Calculations on the (110) surface of ScCoPdAl in F-43m (6.5 Å film) with PBEsol+DMFT yield an electronic heat capacity coefficient of 9.916 mJ/(mol K²).

With PBEsol+DMFT, we obtain for NiPt3S4 in #69 an electronic heat capacity coefficient of 6.272 mJ/(mol K²).

Calculations on ZrTa2Fe3 in #123 with PBEsol+DMFT yield an electronic heat capacity coefficient of 40.644 mJ/(mol K²).

With PBEsol+DMFT, we obtain for Ni3Cu4 in #12 an electronic heat capacity coefficient of 36.624 mJ/(mol K²).

With PBEsol+DMFT, we obtain for MoW2N3 in #8 an electronic heat capacity coefficient of 8.052 mJ/(mol K²).

Calculations on Ir3Ni in R-3m with PBEsol+DMFT yield an electronic heat capacity coefficient of 13.068 mJ/(mol K²).

Calculations on Zr2RuSi2 in #71 with PBEsol+DMFT yield an electronic heat capacity coefficient of 6.730 mJ/(mol K²).

With PBEsol+DMFT, we obtain for La2NiCuGe2 in P-6m2 an electronic heat capacity coefficient of 6.348 mJ/(mol K²).

With PBEsol+DMFT, we obtain for kotulskite (PdTe) in P63/mmc an electronic heat capacity coefficient of 2.736 mJ/(mol K²). Experimentally, PdTe (P63/mmc) has a Sommerfeld coefficient of 6.3 mJ/(mol K²) (below 10 K, from the heat capacity, on a polycrystal).

Calculations on HfWTi2C4 in #47 with PBEsol+DMFT yield an electronic heat capacity coefficient of 7.016 mJ/(mol K²).

Calculations on HfZr2CoNi2Al3 in #38 (under biaxial strain of -1% in the (001) plane) with PBEsol+DMFT yield an electronic heat capacity coefficient of 17.163 mJ/(mol K²).

Calculations on Nb4Ti3Mo2 in #164 (lattice fixed to that of Nb4W3Mo2) with PBEsol+DMFT yield an electronic heat capacity coefficient of 39.267 mJ/(mol K²).

With PBEsol+DMFT, we obtain for ScRh2Si in #139 an electronic heat capacity coefficient of 2.756 mJ/(mol K²).

Calculations on PdAuO2 in R-3m (on the lattice of PdGaO2) with PBEsol+DMFT (remark: doubtful: the result may have an error that comes from the set-up or the analysis) yield an electronic heat capacity coefficient of 7.096 mJ/(mol K²).

Calculations on IrCo2Ni2Al5(110) in #99 (film 4.1 angstroms in thickness) with PBEsol+DMFT yield an electronic heat capacity coefficient of 52.83 mJ/(mol K²).

With PBEsol+DMFT, we obtain for TiZrVTe6 in #8 (lattice fixed to that of HfZrVTe6) an electronic heat capacity coefficient of 58.185 mJ/(mol K²).